{"compound": "Lu3SnC", "space_group": "Pm-3m", "method": "PBEsol + spin-orbit coupling", "electron-phonon coupling strength": 0.24, "Σλ_ν/λ for the three lowest phonon branches (ν = 1–3) [%]": 23, "superconducting transition temperature [K]": 0.00, "anisotropic superconducting transition temperature [K]": 0.00, "renormalized Sommerfeld coefficient γ_0(1 + λ_ep) [mJ/(K² mol of formula units)]": 5.8, "total DOS at the Fermi level (both spins) [per eV per atom]": 0.40}
{"compound": "Co2Al2Ge", "space_group": "P-3m1", "method": "DFT (r2SCAN)", "electron-phonon coupling strength": 0.22, "Σλ_ν/λ for the three lowest phonon branches (ν = 1–3) [%]": 31, "superconducting transition temperature [K]": 0.00, "anisotropic superconducting transition temperature [K]": 0.00, "renormalized Sommerfeld coefficient γ_0(1 + λ_ep) [mJ/(K² mol of formula units)]": 8.3, "total DOS at the Fermi level (both spins) [per eV per atom]": 0.57}
{"compound": "CaPd2P2", "space_group": "I4/mmm", "method": "DFT (r2SCAN)", "electron-phonon coupling strength": 0.47, "Σλ_ν/λ for the three lowest phonon branches (ν = 1–3) [%]": 35, "superconducting transition temperature [K]": 0.78, "anisotropic superconducting transition temperature [K]": 1.1, "McMillan superconducting critical temperature [K]": 0.91, "Tc (Allen-Dynes) [K]": 0.93, "measured": "electron–phonon coupling constant = 0.46 (single crystal, by McMillan's formula), superconducting temperature = 1 K (ThCr2Si2 type)"}
{"compound": "epsilon-HfH2", "space_group": "I4/mmm", "method": "DFT (r2SCAN)", "electron-phonon coupling strength": 0.23, "Σλ_ν/λ for the three lowest phonon branches (ν = 1–3) [%]": 83, "superconducting transition temperature [K]": 0.00, "anisotropic superconducting transition temperature [K]": 0.00, "renormalized Sommerfeld coefficient γ_0(1 + λ_ep) [mJ/(K² mol of formula units)]": 1.3, "total DOS at the Fermi level (both spins) [per eV per atom]": 0.15}
{"compound": "Mg6Si2N", "space_group": "Fm-3m", "method": "DFT (r2SCAN)", "electron-phonon coupling strength": 0.45, "Σλ_ν/λ for the three lowest phonon branches (ν = 1–3) [%]": 14, "superconducting transition temperature [K]": 0.95, "anisotropic superconducting transition temperature [K]": 1.0, "McMillan superconducting critical temperature [K]": 1.1, "Tc (Allen-Dynes) [K]": 1.1}
{"compound": "tetragonal IrNi8", "space_group": "I4/mmm, tetragonal", "method": "DFT-PBEsol", "λ_ep (minority spin)": 0.37, "λ_tr (minority spin)": 0.39}
{"compound": "ThCu2Si2", "space_group": "I4/mmm", "method": "PBEsol + spin-orbit coupling", "electron-phonon coupling strength": 0.25, "Σλ_ν/λ for the three lowest phonon branches (ν = 1–3) [%]": 36, "superconducting transition temperature [K]": 0.00, "anisotropic superconducting transition temperature [K]": 0.00, "renormalized Sommerfeld coefficient γ_0(1 + λ_ep) [mJ/(K² mol of formula units)]": 3.9, "total DOS at the Fermi level (both spins) [per eV per atom]": 0.27}
{"compound": "Zr12InAl3", "space_group": "P4/mmm", "method": "DFT (r2SCAN)", "electron-phonon coupling strength": 0.45, "Σλ_ν/λ for the three lowest phonon branches (ν = 1–3) [%]": 10, "superconducting transition temperature [K]": 0.73, "anisotropic superconducting transition temperature [K]": 0.72, "McMillan superconducting critical temperature [K]": 0.81, "Tc (Allen-Dynes) [K]": 0.82}
{"compound": "hexagonal InPtSc", "space_group": "P-62m, hexagonal", "method": "DFT (r2SCAN)", "electron-phonon coupling strength": 0.69, "Σλ_ν/λ for the three lowest phonon branches (ν = 1–3) [%]": 29, "superconducting transition temperature [K]": 3.0, "anisotropic superconducting transition temperature [K]": 3.7, "McMillan superconducting critical temperature [K]": 3.4, "Tc (Allen-Dynes) [K]": 3.5}
{"compound": "cubic AlAuSr", "space_group": "P213, cubic", "method": "DFT (r2SCAN)", "electron-phonon coupling strength": 0.18, "Σλ_ν/λ for the three lowest phonon branches (ν = 1–3) [%]": 21, "superconducting transition temperature [K]": 0.00, "anisotropic superconducting transition temperature [K]": 0.00, "renormalized Sommerfeld coefficient γ_0(1 + λ_ep) [mJ/(K² mol of formula units)]": 1.8, "total DOS at the Fermi level (both spins) [per eV per atom]": 0.22}
{"compound": "tetragonal Co3Ga4Mn", "space_group": "P4/mmm, tetragonal", "method": "DFT-PBEsol", "λ_ep (minority spin)": 0.16, "λ_tr (minority spin)": 0.17}
{"compound": "TiAs", "space_group": "P63/mmc", "method": "DFT (r2SCAN)", "electron-phonon coupling strength": 0.19, "Σλ_ν/λ for the three lowest phonon branches (ν = 1–3) [%]": 16, "superconducting transition temperature [K]": 0.00, "anisotropic superconducting transition temperature [K]": 0.00, "renormalized Sommerfeld coefficient γ_0(1 + λ_ep) [mJ/(K² mol of formula units)]": 2.6, "total DOS at the Fermi level (both spins) [per eV per atom]": 0.47}
{"compound": "orthorhombic nickel germanide", "space_group": "Pnma, orthorhombic", "method": "DFT (r2SCAN)", "electron-phonon coupling strength": 0.22, "Σλ_ν/λ for the three lowest phonon branches (ν = 1–3) [%]": 24, "superconducting transition temperature [K]": 0.00, "anisotropic superconducting transition temperature [K]": 0.00, "renormalized Sommerfeld coefficient γ_0(1 + λ_ep) [mJ/(K² mol of formula units)]": 1.6, "total DOS at the Fermi level (both spins) [per eV per atom]": 0.28}
{"compound": "tetragonal Au3Hf2Rh", "space_group": "P4mm, tetragonal", "method": "DFT (r2SCAN)", "electron-phonon coupling strength": 0.60, "Σλ_ν/λ for the three lowest phonon branches (ν = 1–3) [%]": 57, "superconducting transition temperature [K]": 1.1, "anisotropic superconducting transition temperature [K]": 1.7, "McMillan superconducting critical temperature [K]": 1.3, "Tc (Allen-Dynes) [K]": 1.4}
{"compound": "hexagonal AsPdSr", "space_group": "P63/mmc, hexagonal", "method": "DFT (r2SCAN)", "electron-phonon coupling strength": 0.52, "Σλ_ν/λ for the three lowest phonon branches (ν = 1–3) [%]": 25, "superconducting transition temperature [K]": 1.0, "anisotropic superconducting transition temperature [K]": 1.2, "McMillan superconducting critical temperature [K]": 1.1, "Tc (Allen-Dynes) [K]": 1.2}
{"compound": "rhombohedral Al2Li3", "space_group": "R-3m, rhombohedral", "method": "DFT (r2SCAN)", "electron-phonon coupling strength": 0.28, "Σλ_ν/λ for the three lowest phonon branches (ν = 1–3) [%]": 39, "superconducting transition temperature [K]": 0.00, "anisotropic superconducting transition temperature [K]": 0.00, "renormalized Sommerfeld coefficient γ_0(1 + λ_ep) [mJ/(K² mol of formula units)]": 2.8, "total DOS at the Fermi level (both spins) [per eV per atom]": 0.18}
{"compound": "tetragonal AuHf", "space_group": "P4/nmm, tetragonal", "method": "PBEsol + spin-orbit coupling", "electron-phonon coupling strength": 0.26, "Σλ_ν/λ for the three lowest phonon branches (ν = 1–3) [%]": 39, "superconducting transition temperature [K]": 0.00, "anisotropic superconducting transition temperature [K]": 0.00, "renormalized Sommerfeld coefficient γ_0(1 + λ_ep) [mJ/(K² mol of formula units)]": 3.2, "total DOS at the Fermi level (both spins) [per eV per atom]": 0.53}
{"compound": "DyZn12", "space_group": "I4/mmm", "method": "DFT (r2SCAN)", "electron-phonon coupling strength": 0.28, "Σλ_ν/λ for the three lowest phonon branches (ν = 1–3) [%]": 20, "superconducting transition temperature neglecting 4f magnetic moments [K]": 0.00, "anisotropic-gap critical temperature with the 4f electrons treated as non-magnetic [K]": 0.00, "renormalized Sommerfeld coefficient γ_0(1 + λ_ep) [mJ/(K² mol of formula units)]": 6.7, "total DOS at the Fermi level (both spins) [per eV per atom]": 0.17}
{"compound": "tetragonal AuMg3Pt2", "space_group": "P4/mmm, tetragonal", "method": "PBEsol + spin-orbit coupling", "electron-phonon coupling strength": 0.20, "Σλ_ν/λ for the three lowest phonon branches (ν = 1–3) [%]": 53, "superconducting transition temperature [K]": 0.00, "anisotropic superconducting transition temperature [K]": 0.00, "renormalized Sommerfeld coefficient γ_0(1 + λ_ep) [mJ/(K² mol of formula units)]": 4.1, "total DOS at the Fermi level (both spins) [per eV per atom]": 0.24}
{"compound": "HfTi3N4", "space_group": "Cmmm", "method": "PBEsol + spin-orbit coupling", "electron-phonon coupling strength": 0.70, "Σλ_ν/λ for the three lowest phonon branches (ν = 1–3) [%]": 16, "superconducting transition temperature [K]": 9.1, "anisotropic superconducting transition temperature [K]": 9.5, "McMillan superconducting critical temperature [K]": 10, "Tc (Allen-Dynes) [K]": 10}
{"compound": "tetragonal AlPPt5", "space_group": "P4/mmm, tetragonal", "method": "PBEsol + spin-orbit coupling", "electron-phonon coupling strength": 0.14, "Σλ_ν/λ for the three lowest phonon branches (ν = 1–3) [%]": 38, "superconducting transition temperature [K]": 0.00, "anisotropic superconducting transition temperature [K]": 0.00, "renormalized Sommerfeld coefficient γ_0(1 + λ_ep) [mJ/(K² mol of formula units)]": 2.3, "total DOS at the Fermi level (both spins) [per eV per atom]": 0.12}
{"compound": "TaNbPt2", "space_group": "Cmmm", "method": "PBEsol + spin-orbit coupling", "electron-phonon coupling strength": 0.34, "Σλ_ν/λ for the three lowest phonon branches (ν = 1–3) [%]": 30, "superconducting transition temperature [K]": 0.00, "anisotropic superconducting transition temperature [K]": 0.13, "renormalized Sommerfeld coefficient γ_0(1 + λ_ep) [mJ/(K² mol of formula units)]": 7.1, "total DOS at the Fermi level (both spins) [per eV per atom]": 0.56}
{"compound": "tetragonal AsNiRh", "space_group": "P4/nmm, tetragonal", "method": "DFT (r2SCAN)", "electron-phonon coupling strength": 0.12, "Σλ_ν/λ for the three lowest phonon branches (ν = 1–3) [%]": 38, "superconducting transition temperature [K]": 0.00, "anisotropic superconducting transition temperature [K]": 0.00, "renormalized Sommerfeld coefficient γ_0(1 + λ_ep) [mJ/(K² mol of formula units)]": 1.1, "total DOS at the Fermi level (both spins) [per eV per atom]": 0.13}
{"compound": "tetragonal niobium diboride", "space_group": "I41/amd, tetragonal", "method": "DFT (r2SCAN)", "electron-phonon coupling strength": 0.69, "Σλ_ν/λ for the three lowest phonon branches (ν = 1–3) [%]": 36, "superconducting transition temperature [K]": 9.3, "anisotropic superconducting transition temperature [K]": 9.8, "McMillan superconducting critical temperature [K]": 10, "Tc (Allen-Dynes) [K]": 11, "measured": "NbB2 (AlB2 type, P6/mmm): superconducting temperature = 0.62 K; NbB2 (P6/mmm): electron–phonon coupling constant = 0.36 (polycrystal, by McMillan's formula, McMillan formula from calorimetric Tc and Debye temperature)"}
{"compound": "hexagonal S2SnTa", "space_group": "P63/mmc, hexagonal", "method": "PBEsol + spin-orbit coupling", "electron-phonon coupling strength": 0.51, "Σλ_ν/λ for the three lowest phonon branches (ν = 1–3) [%]": 31, "superconducting transition temperature [K]": 0.92, "anisotropic superconducting transition temperature [K]": 1.4, "McMillan superconducting critical temperature [K]": 1.1, "Tc (Allen-Dynes) [K]": 1.1, "measured": "electron–phonon coupling constant = 0.57 (polycrystal, by McMillan's formula, McMillan formula from Tc and Debye temperature), superconducting temperature = 3 K (by electrical resistivity, on a single crystal)"}
{"compound": "tetragonal Ag3AlY4", "space_group": "P4/mmm, tetragonal", "method": "DFT (r2SCAN)", "electron-phonon coupling strength": 0.47, "Σλ_ν/λ for the three lowest phonon branches (ν = 1–3) [%]": 31, "superconducting transition temperature [K]": 0.45, "anisotropic superconducting transition temperature [K]": 0.49, "McMillan superconducting critical temperature [K]": 0.54, "Tc (Allen-Dynes) [K]": 0.55}
{"compound": "tetragonal Al6AuLa2Pt", "space_group": "P4mm, tetragonal", "method": "DFT (r2SCAN)", "electron-phonon coupling strength": 0.42, "Σλ_ν/λ for the three lowest phonon branches (ν = 1–3) [%]": 16, "superconducting transition temperature [K]": 0.40, "anisotropic superconducting transition temperature [K]": 0.48, "McMillan superconducting critical temperature [K]": 0.49, "Tc (Allen-Dynes) [K]": 0.50}
{"compound": "hexagonal CaCu5", "space_group": "P6/mmm, hexagonal", "method": "DFT (r2SCAN)", "electron-phonon coupling strength": 0.21, "Σλ_ν/λ for the three lowest phonon branches (ν = 1–3) [%]": 28, "superconducting transition temperature [K]": 0.00, "anisotropic superconducting transition temperature [K]": 0.00, "renormalized Sommerfeld coefficient γ_0(1 + λ_ep) [mJ/(K² mol of formula units)]": 6.3, "total DOS at the Fermi level (both spins) [per eV per atom]": 0.37}
{"compound": "hexagonal As4Rh6Sr", "space_group": "P-6m2, hexagonal", "method": "DFT (r2SCAN)", "electron-phonon coupling strength": 0.45, "Σλ_ν/λ for the three lowest phonon branches (ν = 1–3) [%]": 18, "superconducting transition temperature [K]": 0.61, "anisotropic superconducting transition temperature [K]": 0.69, "McMillan superconducting critical temperature [K]": 0.70, "Tc (Allen-Dynes) [K]": 0.72}
{"compound": "CaAuBi", "space_group": "F-43m", "method": "DFT (r2SCAN)", "electron-phonon coupling strength": 0.09, "Σλ_ν/λ for the three lowest phonon branches (ν = 1–3) [%]": 31, "superconducting transition temperature [K]": 0.00, "anisotropic superconducting transition temperature [K]": 0.00, "renormalized Sommerfeld coefficient γ_0(1 + λ_ep) [mJ/(K² mol of formula units)]": 0.77, "total DOS at the Fermi level (both spins) [per eV per atom]": 0.10}
{"compound": "NdSb2", "space_group": "Cmce", "method": "DFT (r2SCAN)", "electron-phonon coupling strength": 0.34, "Σλ_ν/λ for the three lowest phonon branches (ν = 1–3) [%]": 11, "superconducting transition temperature neglecting 4f magnetic moments [K]": 0.00, "anisotropic-gap critical temperature with the 4f electrons treated as non-magnetic [K]": 0.55, "renormalized Sommerfeld coefficient γ_0(1 + λ_ep) [mJ/(K² mol of formula units)]": 2.6, "total DOS at the Fermi level (both spins) [per eV per atom]": 0.28}
{"compound": "orthorhombic Ge6Ho2Ni", "space_group": "Amm2, orthorhombic", "method": "DFT (r2SCAN)", "electron-phonon coupling strength": 0.49, "Σλ_ν/λ for the three lowest phonon branches (ν = 1–3) [%]": 29, "superconducting transition temperature neglecting 4f magnetic moments [K]": 0.84, "anisotropic-gap critical temperature with the 4f electrons treated as non-magnetic [K]": 1.3, "McMillan T_c neglecting 4f magnetic moments [K]": 0.95, "superconducting T_c^AD with 4f magnetism ignored [K]": 0.97}